{"compound": "strontium calcium tungsten oxide (Sr₂CaWO₆)", "space_group": "P2₁/c", "method": "r2SCAN meta-GGA", "volume [Å³/atom]": 13.9, "measured": "volume 13.84 Å³/atom (293 K, diffraction)"}
{"compound": "Sc₈CSe₃S₄", "space_group": "R3̄m", "method": "r2SCAN meta-GGA", "resistivity times mean free path along worst axis [×10⁻¹⁶ Ω m²]": 22.7}
{"compound": "magnesium rhodium germanide (Mg₄RhGe)", "space_group": "C2/c", "method": "r2SCAN meta-GGA", "plasma frequency [eV]": 3.10, "rms Fermi velocity [×10⁵ m/s]": 4.33, "resistivity times mean free path [×10⁻¹⁶ Ω m²]": 23.6, "lowest plasma frequency [eV]": 2.77, "highest plasma frequency [eV]": 3.32, "resistivity times mean free path along best axis [×10⁻¹⁶ Ω m²]": 20.6}
{"compound": "Zn₂InPN₄(010) slab", "space_group": "Pmn2₁", "system": "terminated by Zn₂N₂ over N", "method": "r2SCAN meta-GGA", "outer atoms move out from slab middle (N) [Å]": -0.03, "outer atoms move out from slab middle (Zn) [Å]": -0.27}
{"compound": "Fm-3m Rh2P(100) on Pnma Sb2Se3(100)", "method": "r²SCAN+rVV10 with HSE06 band edges", "remark": "this method failed a lab check: a barrier's change between two metals on one substrate", "electron barrier [eV]": 0.474, "hole barrier [eV]": 0.867}
{"compound": "cesium lithium chloride (CsLiCl₂)", "space_group": "C2/c", "method": "r²SCAN+rVV10", "energy above hull [meV/atom]": 2, "cohesive energy [eV/atom]": 3.49, "density [g/cm³]": 3.03}
{"compound": "ZrTiTa₄O₈N₄", "space_group": "P1̄", "method": "r²SCANh", "calculated least direct gap [eV]": 3.56, "calculated band gap with spin-orbit coupling [eV]": 3.37, "density [g/cm³]": 9.08, "energy above competing phases [meV/atom]": 43}
{"compound": "elpasolite Rb₂NaCuF₆", "method": "DD-RSH-CAM", "largest spin moment on one atom [μB]": 1.509}
{"compound": "YMo16O44", "space_group": "P1", "method": "r²SCAN+U", "nearest neighbours (Mo–O) [Å]": 1.74, "nearest neighbours (Y–O) [Å]": 2.35}
{"compound": "Cs2Rb3TlF6", "space_group": "C2/m", "method": "r2SCAN meta-GGA", "calculated band gap [eV]": 4.78}
{"compound": "SbAsTe₃", "space_group": "Pnma", "method": "r²SCAN+rVV10", "electrons per atom (filled shells, As 4p)": 3.0, "band centre from the valence band top (filled shells, As 4p) [eV]": -4.11, "electrons per atom (filled shells, Te 5s)": 1.9, "band centre from the valence band top (filled shells, Te 5s) [eV]": -11.01, "electrons per atom (filled shells, Te 5p)": 4.2, "band centre from the valence band top (filled shells, Te 5p) [eV]": -2.59}
{"compound": "Ba₂MgSbAs", "space_group": "Cmc2₁", "method": "r²SCAN+rVV10", "electron density of states mass [m_e]": 0.47, "effective density of conduction states at 300 K [per cm³]": 8.2e+18, "distance to the next conduction band [eV]": 0.86, "hole mass [m_e]": 0.67, "hole density of states mass [m_e]": 0.67, "effective density of valence states at 300 K [per cm³]": 1.4e+19}
{"compound": "luzonite-type InGa₃N₄", "system": "N-on-Ga antisite defect, at the chemical potentials of the host's decomposition phases", "method": "r²SCAN with HSE06 band edges", "formation energy with Fermi level in mid gap [eV]": 6.54}
{"compound": "K₂FeF₅·H₂O", "space_group": "C2/c", "method": "HSE06 hybrid DFT", "sizes of the largest moments within atomic spheres (Fe) [μB]": 4.10, "sizes of the largest moments within atomic spheres (F) [μB]": 0.11}
{"compound": "tellurium(VI) oxide (TeO₃)", "space_group": "Pnna", "method": "r2SCAN meta-GGA", "static permittivity": 8.6}
{"compound": "Tb-Mn-Al compound TbMn₄Al₈", "space_group": "I4/mmm", "method": "r2SCAN meta-GGA", "volume [Å³/atom]": 15.5}
{"compound": "tetragonal perovskite barium titanium oxide", "system": "P dopant on an O site, 1b site (0.5, 0.5, 0.04)", "method": "r²SCAN with HSE06 band edges", "remark": "further charges may be stable; By its imaginary polar vibration the perfect crystal would distort at 0 K, and these numbers are for the undistorted form", "emission width at 300 K (hole capture at charge -1) [eV]": 0.56}
{"compound": "lanthanum niobium hafnium oxide glass (La₀.₃₈Nb₀.₃₄Hf₀.₂₈O₁.₉₈)", "method": "r2SCAN meta-GGA", "remark": "a learned potential made the glass", "static dielectric constant": 22.116}
{"compound": "Na₂Nb₂Se₃S", "space_group": "P3m1", "method": "r2SCAN meta-GGA", "mean electron mass [m_e]": 0.58}
{"compound": "BaPt(PO₄)₂", "space_group": "C2/m", "system": "hole transport", "method": "r²SCAN+SOC", "highest power factor over relaxation time (300 K) [×10¹⁰ W/(m K² s)]": 7.9, "highest power factor over relaxation time (600 K) [×10¹⁰ W/(m K² s)]": 14, "highest power factor over relaxation time (900 K) [×10¹⁰ W/(m K² s)]": 16}
{"compound": "Ti3Rh4Cu", "space_group": "R-3m", "method": "r2SCAN meta-GGA", "volume [Å³/atom]": 14.2}
{"compound": "wolframite-type nickel(II) molybdate", "method": "GW (G0W0 from r²SCAN)", "calculated least direct gap [eV]": 2.79, "calculated band gap with spin-orbit coupling [eV]": 2.70, "quasiparticle weight at valence top": 0.67, "quasiparticle weight at conduction bottom": 0.72, "measured": "band gap 1.7 eV (polycrystal, 295 K, optical reflectance edge)"}
{"compound": "InAsSb (Sb content 87.5%)/InPSb (Sb content 81.25%) heterojunction, coherently strained to (001)-oriented InSb", "method": "HSE06+SOC", "remark": "a layer has next to no gap", "electron barrier from the first layer into the second [eV]": 0.023, "hole barrier from the first layer into the second [eV]": 0.019, "calculated first layer's gap [eV]": -0.097, "calculated second layer's gap [eV]": -0.054}
{"compound": "C₁₅H₁₂ClNO₅", "space_group": "P1̄", "method": "r²SCAN+rVV10 shifted to the HSE06 gap", "refractive index at 589 nm (at 40° from c)": 1.52, "refractive index at 589 nm (at 35° from a)": 1.99, "refractive index at 589 nm (at 50° from c)": 2.05}